Task: estimate the DFT-PBE result for RbNbBr3 [P63/mmc].
Answer: calculated VBM–CBM gap 0.65 eV

Q: What does DFT-r2SCAN give for RePt2 [P63/mmc]?
A: The formation enthalpy is -0.06 eV per atom.

Q: What does DFT-PBEsol give for cubic cadmium telluride (uniaxially strained by -3% along [111])?
A: The directionally averaged hole effective mass (harmonic mean) is 0.163 m0, the strain energy Es is 5.125 meV atom⁻¹ and the longitudinal stress in uniaxial tension (+) or compression (−) is -1.488 GPa.
In experiments on unstrained CdTe (zincblende, F-43m), the hole mass is 0.66 m_e (77 K).

Task: estimate the SCAN result for Al4AsSb3 [I-42m].
Answer: single-crystal elastic constant C13 44.43 GPa, single-crystal elastic constant C33 92.49 GPa, single-crystal elastic constant C44 44.70 GPa, Poisson's ratio from the Hill-averaged bulk and shear moduli 0.258, Vickers hardness (empirical model) 5.280 GPa and longitudinal wave velocity of the polycrystalline aggregate 5.099 km/s

Task: estimate the AM05 result for hexagonal close-packed rhenium (-1.2% isotropic strain within the (0001) plane).
Answer: D(E) averaged from about 0.2 eV below to about 0.2 eV above EF 0.732 states/eV per atom, strain energy Es 11.54 meV atom⁻¹ and average in-plane normal stress (+ tensile, − compressive) -10.70 GPa

Q: What does DFT-r2SCAN give for RbHg2 [P6/mmm]?
A: The calculated VBM–CBM gap is 0.00 eV.

Task: estimate the DFT-PBEsol result for antifluorite lithium sulfide.
Answer: frequency of the lowest Γ-point optical mode (negative values denote imaginary frequencies) 338.0 cm-1, average κL at 300 K 13.38 W/m·K and direction-averaged lattice contribution to the thermal conductivity at 300 K with every element isotopically pure 13.95 W/m·K

Q: What does r2SCAN+rVV10 give for AuInSe2 [Ibam]?
A: The mass density is 7.38 g/cm³, the ΔE vs. competing phases is 2 meV atom⁻¹ and the cohesive energy is 3.40 eV per atom.

Q: What does PET-OMAD-S (machine-learned potential) give for copper dialuminide (CuAl2) [Cmcm] (remark: without LO-TO splitting)?
A: The top zone-centre optical mode is 345 cm-1.

Task: estimate the DFT-r2SCAN result for the (100) surface plane of Pt3Ni4 [C2/m] (10.7-Å-thick slab).
Answer: D(E) averaged from about 0.2 eV below to about 0.2 eV above EF 0.759 states/eV per atom, DOS spin polarization near EF -49.97 % and highest spin moment of any atom 1.023 μ_B

Q: What does DFT-r2SCAN give for ScMg2Si2 [P4/mmm]?
A: The formation enthalpy is -0.25 eV per atom.

Q: What does r2SCAN+U give for NiVO(AsO4) [C2/c]?
A: The cell volume per atom is 11.7 Å³ per atom.

Task: estimate the DFT-PBEsol result for rocksalt strontium selenide [Fm-3m].
Answer: cell volume per atom 29.7 Å³ per atom
Experiment gives it a volume of 30.23 Å³/atom (diffraction).

Q: What does r2SCAN+U+rVV10 give for aluminum hydroxide (Al(OH)3) [R3c]?
A: The calculated minimum vertical gap between the valence and conduction bands is 6.39 eV.

Q: What does r2SCAN+rVV10 give for Te2S [C2]?
A: The cell volume per atom is 30.0 Å³ per atom.

Task: estimate the r2SCAN+rVV10 result for RbNaO [P4/nmm].
Answer: mass density 3.96 g/cm³, ΔE vs. competing phases -17 meV atom⁻¹ and cohesive energy 2.87 eV per atom

Q: What does DFT-PBEsol give for zincblende boron phosphide [F-43m] (+0.75% isotropic strain within the (110) plane)?
A: The cell volume per atom is 11.7 Å³ per atom.
As measured, unstrained BP (F-43m) has a volume of 11.68 Å³/atom (diffraction).

Q: What does DFT-r2SCAN give for ScMgB [P63/mmc]?
A: The mass density is 2.65 g/cm³, the ΔE vs. competing phases is 19 meV atom⁻¹, the cohesive energy is 4.42 eV per atom and the electronic density of states at the Fermi level N(EF) is 0.68 per eV per atom.

Task: estimate the DFT-PBEsol result for a neutral Nb vacancy (next to 2 C and 4 N) in TiNb4CN4 [C2/m] (30-atom cell).
Answer: D(E) averaged from about 0.4 eV below to about 0.4 eV above EF 0.383 states/eV per atom

Task: estimate the DFT-r2SCAN result for tin(II) chloride fluoride (SnClF) [Aem2].
Answer: cell volume per atom 22.4 Å³ per atom
Experimentally, SnClF (Pnma) has a volume of 22.59 Å³/atom (diffraction).

Task: estimate the DFT-PBEsol result for Li2GeWO6 [R3].
Answer: high-frequency dielectric constant ε∞ 5.31, lowest optical phonon frequency ω_opt(Γ) 188 cm-1, highest optical phonon frequency for q → 0 including the nonanalytic term 887 cm-1 and mean polar phonon frequency 217 cm-1

Task: estimate the DFT-PBE result for the (110) surface plane of anatase titanium dioxide [I41/amd] (9.3-Å-thick slab).
Answer: surface formation energy 1.12 J m⁻²
In experiments on TiO2 (anatase, I41/amd), the mean surface energy is 0.74 J/m² (anhydrous surface).

Task: estimate the r2SCAN, of the electrons alone, at long wavelengths result for tungsten trioxide (WO3) [R3].
Answer: refractive index 2.100 and optical birefringence 0.005
Experimentally, WO3 (P21/c) has a refractive index of 2.5 (single crystal, 298 K, mean of principal indices, modified Chaulnes method) and a size of the birefringence of 0.42 (single crystal, 298 K, maximum birefringence, modified Chaulnes method).

Q: What does r2SCAN+D3(BJ) give for a sheet of PdTaNbS6 [Cm] (2 layers)?
A: The cleaving energy is 0.45 J m⁻².

Task: estimate the r2SCAN+U result for delafossite silver chromite.
Answer: mass density 6.62 g/cm³ and ΔE vs. competing phases -78 meV atom⁻¹
Measurements on AgCrO2 (R-3m) find a density of 6.63 g/cm³ (delafossite type).

Task: estimate the r2SCAN+rVV10 result for an isolated sheet of W2Te3S [Cm] (2L).
Answer: cleaving energy 0.33 J m⁻²

Task: estimate the r2SCAN+rVV10 result for GaTaO4 [Pnc2].
Answer: cell volume per atom 10.6 Å³ per atom

Q: What does DFT-r2SCAN give for LiPdH2 [R-3m]?
A: The ρph(300 K) along the best-conducting direction (r2SCAN) is 2.20 uOhm cm, the r2SCAN electrical resistivity anisotropy ratio (max/min) is 19.67, the phonon-limited resistivity at 77 K from the Ziman formula (r2SCAN) is 0.46 uOhm cm, the r2SCAN phonon-limited TCR at 300 K is 0.423 % per K, the r2SCAN Drude scattering time τ at 300 K is 65.5 fs and the intraband plasma energy at the r2SCAN level is 4.81 eV.

Task: estimate the DFT-r2SCAN result for Li4Ge7O16 [P2/m].
Answer: mass density 4.89 g/cm³ and cohesive energy 4.82 eV per atom

Q: What does PET-OMAD-S (machine-learned potential) give for HfZr2N3 [I4/mmm]?
A: The single-crystal elastic constant C44 is 107.0 GPa, the Poisson's ratio from the Hill-averaged bulk and shear moduli is 0.262, the longitudinal wave velocity of the polycrystalline aggregate is 6.822 km/s, the transverse sound velocity vt of the polycrystalline aggregate is 3.877 km/s and the θD from the mean sound velocity is 566.3 K.

Task: estimate the DFT (LDA) result for InAl2P2As [I-4m2].
Answer: frequency of the lowest Γ-point optical mode (negative values denote imaginary frequencies) 79.14 cm-1

Q: What does DFT-r2SCAN give for NpS2 [Fm-3m]?
A: The thermal pressure coefficient at 300 K (r2SCAN) is 2.91 MPa/K.